Compound & Space group & System & Functional & Calculated band gap [eV] & experimental value \\
\hline
alumina & R$\bar{3}$ & (0001)-plane biaxial strain: -4.5% & HSE06 & 8.29 & unstrained Al2O3 (phase not stated): band gap = 9.2 eV \\
NbAg$_{2}$KSe$_{4}$ & I$\bar{4}$2m & - & HSE06 & 0.63 & - \\
vacancy-ordered double perovskite rubidium hexaiodoplatinate & - & start: r²SCAN & GW (G₀W₀@r²SCAN) & 1.75 & optical gap = 1.33 eV (powder) \\
MgBi2TiO6 & R-3 & - & LDA & 2.50 & - \\